Computed values

wurtzite aluminum nitride (P6_3mc, no. 186), Li-Y pair (Li_Al–Y_Al) / HSE06 hybrid DFT (remark: the host may rearrange around Li_Al–Y_Al(+2)) / binding energy for Fermi level at the valence band maximum (positive = bound): 0.92 eV
GeNbRu (P-6m2, no. 187) / r2SCAN meta-GGA / formation energy from the elements: -0.4 eV/atom
ferberite (iron(II) tungstate) (P2/c, no. 13) / DFT-LDA / mean atomic volume: 10 Å³ per atom [measured: volume 11.26 Å³/atom (diffraction)]
α-zinc diphosphide, n-type carriers / r²SCAN + SOC / Seebeck coefficient S at T = 600 K and doping concentration 1e+18 cm⁻³: -610 μV K⁻¹ / Seebeck coefficient S at T = 600 K and doping concentration 1e+19 cm⁻³: -412 μV K⁻¹ / Seebeck coefficient S at T = 600 K and doping concentration 1e+20 cm⁻³: -219 μV K⁻¹ / Seebeck coefficient S at T = 600 K and doping concentration 1e+21 cm⁻³: -80 μV K⁻¹
Mn4AsP3 (Pmm2) / r2SCAN meta-GGA / average Bader volume of Mn: 10.4 Å³ / average Bader volume of As: 20.4 Å³ / average Bader volume of P: 19.4 Å³
CaMgCu2Ge2 (P-3m1) / r2SCAN meta-GGA / reflectance trough wavelength: 610 nm / dip reflectivity R_dip: 32 %
Sb5Y4Zr (I4/mmm, no. 139) / r²SCAN+rVV10 / unscreened Drude plasma energy: 2.83 eV / minimum unscreened ħω_p over polarizations: 2.24 eV / ħω of the lowest plasmon: 15.32 eV / percentage of solar radiation absorbed by an opaque slab: 59 % / T_vis of a 10 nm film: 35 % / width of the hyperbolic region: 0.00 eV
C26H28N4O2 (P2_1/c, no. 14), under 0.5 GPa pressure / PET-OMat-S+D3(BJ) (machine-learned potential) / lowest q = 0 optical phonon frequency ν_opt (minus sign if imaginary): 42.20 cm^-1